LaAuOS (Cmme), at 300 K | DFT (r2SCAN) | median speed of the phonons responsible for heat conduction along the hardest heat-flow direction 1.7 km s⁻¹ | median lifetime of heat-carrying phonons along the direction of lowest thermal conductivity 62 ps
skutterudite IrP$_{3}$(310) surface, terminated by a half-occupied layer of Ir over P, from the bulk band edges | DFT (r2SCAN) | surface electron affinity χ 3.74 eV
NbRh4Al (F-43m) | DFT-PBEsol | E$_{f}$ -0.22 eV/atom
hexagonal WC(10$\bar{1}$0)/orthorhombic As$_{2}$O$_{5}$(100) junction | r²SCAN+rVV10 | minimum interfacial distance 1.31 Å | dipole-induced potential shift at the interface -0.668 eV
EuZnSi (P6$_{3}$/mmc) | DFT (r2SCAN) | cell volume per atom 22.0 A^3/atom [expt.: volume 23.02 Å³/atom (diffraction)]
Tl2MgTe2 (Ibam) | r²SCAN+rVV10 shifted to the HSE06 gap | theoretical offset of the absorption onset above the band gap 0.09 eV | photon energy at which the direct absorption coefficient reaches 10 μm⁻¹ 2.25 eV | direct absorption coefficient at 589 nm 7.5 per μm | ideal solar cell efficiency for a 0.5 μm thick absorber with direct absorption only 24.8 %
YCuSnSe$_{2}$S (Cmcm) | DFT (r2SCAN) (remark: has imaginary modes) | high-frequency dielectric constant ε$_{∞}$ 11.0 | refractive index (RI) 3.32 | Δn 0.168 | electronic zero-frequency reflectivity R(0) 0.288 | electronic polarisability 24.9 Å³ per formula unit | highest polar longitudinal optical phonon frequency 287 1/cm
Ca$_{3}$Sc$_{2}$HfAs$_{6}$ (C2/m) | DFT (r2SCAN) | EFG tensor eigenvalue V$_{zz}$ for Sc -0.26 ×10²¹ V/m² | scandium electric field gradient (EFG) asymmetry parameter 0.03 | modulus of the scandium nuclear quadrupole coupling e²Qq/h 1.36 MHz | maximum scandium nuclear quadrupole resonance (NQR) frequency 0.292 MHz | EFG tensor eigenvalue V$_{zz}$ for Hf -1.07 ×10²¹ V/m² | hafnium electric field gradient (EFG) asymmetry parameter 0.08
LaTaNbIr2 (I-4m2) | DFT (r2SCAN) | colour parameter L* 77 | CIELAB a* -1 | CIELAB b* 3 | chroma C* 3
Li$_{3}$TbBi$_{2}$S$_{6}$ (C2/m) | DFT (r2SCAN) (remark: 4f levels left out) | ΔE$_{hull}$ 1 meV per atom | mass density 5.14 g/cc | DFT+SOC formation energy -1.219 eV/atom
Sc$_{2}$Nb (C2/m) | DFT (r2SCAN) | E$_{f}$ 0.08 eV/atom
Y$_{2}$Pt$_{3}$Ge (R$\bar{3}$m) | DFT (r2SCAN) (remark: metallic, and in good metals electrons carry most of the heat) | ratio of bulk modulus to shear modulus 2.22 | compressional wave velocity 4.51 km s⁻¹ | transverse speed of sound 2.39 km s⁻¹ | average sound velocity 2.67 km s⁻¹ | T$_{Debye}$ 301 K | κ$_{min}$ 0.74 W/m-K
MgSnSb (P1) | hybrid DFT (HSE06) | theoretical energy gap between occupied and unoccupied states 0.000 eV
CsIO3 (R3m), (11-20) surface, ending in O over CsIO | DFT (r2SCAN) | E$_{surf}$ 0.25 J/m^2
K$_{2}$MgSnO$_{4}$ (I$\bar{4}$) | r²SCAN shifted to the HSE06 gap | refractive index for 589 nm light polarised normal to the c axis 1.71 | c-axis refractive index at 589 nm 1.70
Y$_{8}$Pd$_{24}$Al (Pm$\bar{3}$m) | DFT (r2SCAN) | imaginary dielectric function ε$_{2}$ (interband only) at 3 eV 18 | imaginary dielectric function ε$_{2}$ (interband only) at 5 eV 7.6